Simulation summary

Within r2SCAN meta-GGA, SrCa2BN3 in No. 123 is found to have a mean atomic volume of 15.8 Å3/atom.
Within r2SCAN meta-GGA, AgCd2AlS4 in No. 39 is found to have a mean atomic volume of 23.3 Å3/atom.
Within MACE-MPA-0 (machine-learned potential), Rb2LiScH6 in No. 225 is found to have a mean atomic volume of 15.1 Å3/atom.
Within r2SCAN+rVV10, PuBr4 in C2/m is found to have a mean atomic volume of 33.0 Å3/atom.
Y4SnCBi in No. 63 was studied in r2SCAN meta-GGA, where its mean atomic volume equals 26.4 Å3/atom.
Within GGA-PBEsol, Fe2Pt3Cu in No. 123 is found to have a mean atomic volume of 13.3 Å3/atom.
YAuPb in No. 194 was studied in HSE12s+SOC, where its mean atomic volume equals 24.4 Å3/atom. When YAuPb (F-43m) is measured, the volume is 25.39 Å³/atom (diffraction).
Sr2TeO5 in No. 82 was studied in r2SCAN meta-GGA, where its mean atomic volume equals 16.3 Å3/atom.
Sr2Cu(OH)6 in No. 14 was studied in r2SCAN meta-GGA, where its mean atomic volume equals 9.5 Å3/atom. When Sr2Cu(OH)6 (P21/c) is measured, the volume is 9.61 Å³/atom (296 K, diffraction).
Within CHGNet 0.3.0 (machine-learned potential), IrRuZnGa in No. 216 (biaxial ε∥ = -1%, (110) plane) is found to have a mean atomic volume of 13.8 Å3/atom.
Y4BiS3 in No. 139 was studied in DFT-LDA, where its mean atomic volume equals 22.3 Å3/atom.
Within PET-MAD-S 1.6 (machine-learned potential), Mg3Hg4Se2Te5 in R3m (at 4 GPa) is found to have a mean atomic volume of 30.1 Å3/atom.
Ba4Mg3AsO in No. 140 was studied in r2SCAN+rVV10, where its mean atomic volume equals 34.0 Å3/atom.
ZnIn4N4S in No. 160 was studied in GGA-PBEsol, where its mean atomic volume equals 16.1 Å3/atom.
MnNi3 in No. 139 was studied in r2SCAN meta-GGA, where its mean atomic volume equals 11.2 Å3/atom. In experiments on MnNi3 (Pm-3m), the volume is 11.60 Å³/atom (diffraction).
Within r2SCAN meta-GGA, Sc3IrCu2 in No. 164 is found to have a mean atomic volume of 16.8 Å3/atom.
Within BEEF-vdW, hexagonal GeSe (remark: doubtful: it relaxed to a cell whose proportions differ from the given one's by over 8%) is found to have a mean atomic volume of 27.3 Å3/atom. In experiments on GeSe (Pnma), the volume is 22.91 Å³/atom (diffraction).
Within r2SCAN meta-GGA, SnSi4C5 in Cm is found to have a mean atomic volume of 11.3 Å3/atom.
Rb3MnH5 in No. 140 was studied in r2SCAN meta-GGA, where its mean atomic volume equals 20.9 Å3/atom.
C12H12CuN10O2 in No. 14 was studied in r2SCAN+rVV10, where its mean atomic volume equals 9.6 Å3/atom.
K3AgAl4O8 in P212121 was studied in r2SCAN+rVV10, where its mean atomic volume equals 13.6 Å3/atom.
Li2CaPuCl8 in No. 2 was studied in r2SCAN+U, where its mean atomic volume equals 27.5 Å3/atom.
Within r2SCAN meta-GGA, GeS2 in Cmcm is found to have a mean atomic volume of 20.2 Å3/atom. When GeS2 (I-42d) is measured, the volume is 22.88 Å³/atom (diffraction).
Within r2SCAN meta-GGA, La2AuGa2 in No. 12 is found to have a mean atomic volume of 25.4 Å3/atom.